Simulation summary

r2SCAN+rVV10 gives PbHg2Br3Cl3 in R3 an atomic volume of 29 Å^3/atom. r²SCAN gives Ir2GaSi in Fm-3m a net magnetization of 0.2 μB/atom. G0W0@r2SCAN gives cubic rubidium magnesium chloride (start: r²SCAN) a smallest direct energy gap from single-shot GW with r²SCAN orbitals and eigenvalues of 8.29 eV and a lowest direct bandgap relative to the fundamental bandgap (one-shot GW from r2SCAN) of 0.39 eV. vdW-DF predicts that a sheet of H2FeO2 in P-3m1 (2 layers) has a cleavage energy E$_{cl}$ of 0.5 J m⁻². r2SCAN+rVV10 gives Ge1 Pb1 Te2 in R3m a theoretical density of 7.25 g/cm^3 and a cohesive energy of the solid of 3.26 eV/atom. r²SCAN gives Al8 Os2 Re3 W3 in P4mm a theoretical density of 12.27 g/cm^3, a cohesive energy of the solid of 6.09 eV/atom and a N(E$_F$) of 0.33 per eV per atom. r²SCAN predicts that Ba2 O11 Ra3 Zr3 in P4/mmm has an energy above the convex hull of competing phases of 4 meV atom⁻¹. HSE gives strontium metaniobate in P-3 an atomic volume of 14 Å^3/atom. Measurements on SrNb2O6 (P21/c) find a volume of 13.18 Å³/atom (diffraction). G0W0@r2SCAN gives GaOF in Pmmn a smallest direct energy gap from single-shot GW with r²SCAN orbitals and eigenvalues of 6.17 eV and a lowest direct bandgap relative to the fundamental bandgap (one-shot GW from r2SCAN) of 0.00 eV. GGA-PBEsol gives Ba2 H6 Li1 Na1 Pd2 in P-3m1 a computed band gap of 1.3 eV. isotropic Eliashberg theory in PBEsol gives C1 Hf4 N3 in Pm-3m an isotropic Eliashberg T$_c$ of 3.1 K. r²SCAN gives K3IrCl6 in R-3 a net magnetization of 0.0 μB/atom. r2SCAN, of the electrons alone, at long wavelengths predicts that scandium carbodiimide in R-3c has a refractive index of 2.079 and a birefringence of 0.712. GGA-PBE predicts that lanthanum yttrium oxide in P3m1 (3 GPa) has a computed band gap of 4.0 eV. GGA-PBE predicts that neutral H at an interstitial site in hafnium carbide in P6$_3$mc (32-atom host supercell, C-rich regime) has a ΔE$_f$ of 0.3 eV. revPBE+D3(BJ) predicts that NaCl-type calcium selenide has a direction-averaged hole mass m$_h$ (harmonic mean) of 0.396 mₑ. r²SCAN gives the (10-1) Ca1 Ge2 La2 Pt1 surface in P2$_1$/m a work function Φ of 2.5 eV. MACE-MPA-0+D3(BJ) (machine-learned potential) gives a sheet of 3R-MoSe2 in R3m (1 layer) a cleavage energy E$_{cl}$ of 0.5 J m⁻². r2SCAN+rVV10 gives Ta5MoAu2 in P-4m2 a theoretical density of 16.84 g/cm^3, a cohesive energy of the solid of 6.96 eV/atom and a N(E$_F$) of 1.30 per eV per atom. r²SCAN gives P1 Pd1 Sr1 in P-6m2 a minimum plasma frequency over polarization directions of 1.55 eV, a flat-surface solar absorptance of 49 %, a plasmonic FOM (−Re ε/Im ε) at 800 nm of 0.90, a reflectivity R(λ = 800 nm) of 58 %, a visible light transmission (VLT) at 10 nm film thickness of 54 % and an absolute reflectance anisotropy between polarizations at 800 nm of 52 points. r²SCAN predicts that Cs6 Na1 Sb1 Te1 in P-6 has a theoretical density of 3.23 g/cm^3, an energy above the convex hull of competing phases of 34 meV atom⁻¹ and a cohesive energy of the solid of 1.74 eV/atom. r2SCAN+rVV10 predicts that RuTe2 in P21/m has a computed band gap of 0.0 eV. Measurements on RuTe2 (phase not stated) find a band gap of 0.25 eV (thermal gap). DD-r2SCANH with spin-orbit coupling gives K2RhInH6 in Fm-3m an offset of the lowest direct gap above the band gap computed with DD-r²SCANH of 0.00 eV. r²SCAN predicts that Li1 Sb2 in P4/mbm has a minimum plasma frequency over polarization directions of 5.49 eV, a flat-surface solar absorptance of 23 %, a plasmonic FOM (−Re ε/Im ε) at 300 nm of 0.56, a reflectivity R(λ = 300 nm) of 52 %, a visible light transmission (VLT) at 10 nm film thickness of 26 % and an absolute reflectance anisotropy between polarizations at 300 nm of 7 points.